Co4Ca4BC3 (I4mm, tetragonal); r2SCAN; calculated band gap: 0.00 eV
ordered Mg0.5Hg0.5Se (P3m1, trigonal); r2SCAN+rVV10; calculated band gap: 0.67 eV
ZrCdGeO5 (C2/c, monoclinic); HSE06; calculated band gap: 4.45 eV
Co5Ga (Cmmm); r2SCAN; calculated band gap: 0.00 eV
Sc5ZrRu6 intermetallic (Immm, orthorhombic), (001)-oriented surface, 6.7 Å thin film; HSE06; calculated band gap: 0.00 eV
Ir3Si2 (iridium silicide) (P-3m1, trigonal), +1% (0001) biaxial strain; HSE12s; calculated band gap: 0.00 eV
Sr2RhP (strontium rhodium phosphide) (R3m, rhombohedral); HSE06; calculated band gap: 0.00 eV
Fe8O9 (P1); HSE06; calculated band gap: 1.65 eV
BiCs2SbTe4 (Pm, monoclinic), SL with (m, n) = (2, 2); HSE06; calculated band gap: 1.17 eV
MgYAu2Zn2 (P-3m1); vdW-DF-cx; calculated band gap: 0.00 eV
Hg2CdTe3 (mercury cadmium telluride) (Cc, monoclinic); HSE06; calculated band gap: 0.48 eV
CuHg2InS4 (copper mercury indium sulfide) (Pmn21, orthorhombic); HSE06; calculated band gap: 0.72 eV
ordered YTe0.5Se0.25S0.25 (P2/m, monoclinic); HSE06; calculated band gap: 0.00 eV
La5Ni2Ga3 intermetallic (Cmcm, orthorhombic); r2SCAN; calculated band gap: 0.00 eV
Na2ThAs2 (sodium thorium arsenide) (P-3m1, trigonal), -1.2% (11-20) biaxial strain; PBEsol; calculated band gap: 1.22 eV
Nb2SbS10 (P21212); r2SCAN+D4; calculated band gap: 1.16 eV
NiIrAu (P4/nmm); r2SCAN; calculated band gap: 0.00 eV
B3PAsSb (Imm2, orthorhombic), external pressure of 3 GPa; B1WC; calculated band gap: 1.33 eV
monoclinic Cu2SiS3 (Cc, monoclinic); vdW-DF3-opt1; calculated band gap: 1.14 eV [expt.: band gap = 2.56 eV (powder)]
ordered Sn0.375Ge0.25Si0.375 (P3m1, trigonal), external pressure of 2 GPa; LDA; calculated band gap: 0.00 eV
(CO2)(TeF6)2 (C2/m); DD-r2SCANH with spin-orbit coupling; calculated band gap: 8.72 eV
Cs2Cd3Te4 (cesium cadmium telluride) (Ibam, orthorhombic); HSEsol; calculated band gap: 2.40 eV [expt.: band gap = 2.45 eV (single crystal, direct, undoped)]
ordered In0.5Ga0.5P0.5As0.25Sb0.25 (C2, monoclinic), SL with (m, n) = (1, 1); PBEsol+SOC (remark: doubtful: the gap is so narrow that the bands may be crossed or inverted); calculated band gap: 0.11 eV
YAsV2O8 (I-4m2, tetragonal); rev-vdW-DF2+U; calculated band gap: 2.68 eV
GaAl2As3 (gallium aluminum arsenide) (I-4m2, tetragonal), external pressure of 1 GPa; B1WC; calculated band gap: 2.08 eV
CdP6N12H4 (Cmce, orthorhombic); HSE06; calculated band gap: 5.64 eV
ordered ZnS0.25Se0.75 (P3m1, trigonal); DD-RSH-CAM; calculated band gap: 3.05 eV
Hf2Zn2Ga intermetallic (Cmmm, orthorhombic); r2SCAN; calculated band gap: 0.00 eV
Mg4Ag2Zn3 intermetallic (P-3m1, trigonal); r2SCAN; calculated band gap: 0.00 eV
pentlandite-type RhCo8S8; HSE06; calculated band gap: 0.00 eV
TiMnRuAl intermetallic (F-43m, cubic); HSE06; calculated band gap: 0.00 eV
rhombohedral bismuth ferrite, -1% axial strain in the [0001] direction; HSE06; calculated band gap: 3.47 eV